{"formula": "Cr1 Nb3 Se6", "sg": "P1, No. 1", "xc": "DFT-r2SCAN", "magnetic polarization J [T]": 0.17}
{"formula": "Al3 Ga1 In1 Sb5", "sg": "Cm, No. 8", "xc": "BEEF-vdW", "remark": "doubtful", "CBM effective mass [m_e]": 0.05}
{"formula": "RbMnHfF7", "sg": "Cmcm", "xc": "r2SCAN+U shifted to the HSE06 gap", "RI (long-wavelength limit)": 1.50, "optical permittivity ε_opt": 2.24, "refractive index n (λ = 589 nm)": 1.50, "zero-frequency electronic birefringence Δn(0)": 0.004, "Δn at 589 nm": 0.004, "reciprocal dispersive power": 85}
{"formula": "bismuth scandium oxide", "sg": "R3c, No. 161", "case": "Sn-for-Bi substitution (SnBi)", "xc": "DFT-HSE06", "charge-state transition level (+1/-1) referenced to the VBM [eV]": 2.50, "charge-state transition level (+1/-1) under the CBM [eV]": 1.79}
{"formula": "indium monophosphide", "sg": "P4_2/mnm, No. 136", "xc": "DFT-r2SCAN", "cell volume per atom [Å³/atom]": 27, "observed": "InP (F-43m): volume 25.41 Å³/atom (diffraction)"}
{"formula": "Ti2CuGa3", "sg": "Fmmm", "xc": "DFT-r2SCAN", "lightness in the CIE L*a*b* color space": 71, "a* coordinate in CIELAB color space": 2, "b*": 0.00, "chroma C*": 2}
{"formula": "N3 Nb1 Ta1 V1", "sg": "Amm2, No. 38", "xc": "PET-OMAD-S (machine-learned potential)", "bulk modulus B [GPa]": 307}
{"formula": "AlB2-type ScB2", "sg": "P6/mmm", "xc": "DFT-r2SCAN", "shear elastic modulus [GPa]": 204, "Young modulus [GPa]": 455, "observed": "Young's modulus 480 GPa (experiment quoted from Levchenko et al.)"}
{"formula": "ZrMnAl5", "sg": "P4/mmm", "xc": "DFT-r2SCAN", "lightness in the CIE L*a*b* color space": 78, "a* coordinate in CIELAB color space": 3, "b*": 5, "chroma C*": 5}
{"formula": "MnIn", "sg": "P6/mmm", "case": "+1% uniaxial strain along [11-20]", "xc": "MS1", "density of states within about 0.2 eV of the Fermi energy [states/eV per atom]": 0.549, "spin polarisation near the Fermi level [%]": -49.02, "largest atomic spin magnetic moment [μB]": 3.757}
{"formula": "Ca1 F2 Na2 O7 Si2 Zr1", "sg": "P2_1/c, No. 14", "xc": "r2SCAN shifted to the HSE06 gap", "direct absorption onset at α = 1 μm⁻¹ [eV]": 6.84, "calculated absorption onset relative to the band gap [eV]": 0.11, "direct absorption onset at α = 10 μm⁻¹ [eV]": 7.01, "α_direct at λ = 589 nm [per μm]": 0.00, "photovoltaic efficiency limit of a 0.5 μm film from direct optical transitions [%]": 0.0}
{"formula": "BiCu3Se4", "sg": "I-42m", "xc": "Boltzmann equation in r2SCAN", "r2SCAN BTE coherent share of κ_lat at room temperature [%]": 4.21, "average phonon broadening relative to mode frequency at room temperature from the BTE with the r2SCAN functional [%]": 2.61}